We ran DD-RSH-CAM on triclinic C₂₈H₃₀O₂S₂ [P-1] (under an applied pressure of 4 GPa) and found that its theoretical minimum vertical band gap is 2.205 eV.
We ran HSE06 hybrid DFT on tetragonal InAlP₂ [I-42d] (-1.5% (001) biaxial strain) and found that its theoretical minimum vertical band gap is 2.424 eV, its E_strain is 3.849 meV atom⁻¹ and its average in-plane normal stress (+ tensile, − compressive) is -1.824 GPa. Experiment gives Al0.5In0.5P (alloy, F-43m) a smallest direct gap of 2.69 eV (film, 5 K).
When monoclinic Ag₂CdGeTe₂Se₂ [C2] (-0.75% (100) biaxial strain) is calculated with HSE06 hybrid DFT, the theoretical minimum vertical band gap is 0.740 eV, the E_strain is 0.481 meV atom⁻¹ and the average in-plane normal stress (+ tensile, − compressive) is -0.352 GPa.
We ran WC on monoclinic GaAlB₂N₄ [Cm] (-2.4% (100) biaxial strain, out-of-plane dimension fixed) and found that its theoretical minimum vertical band gap is 4.098 eV.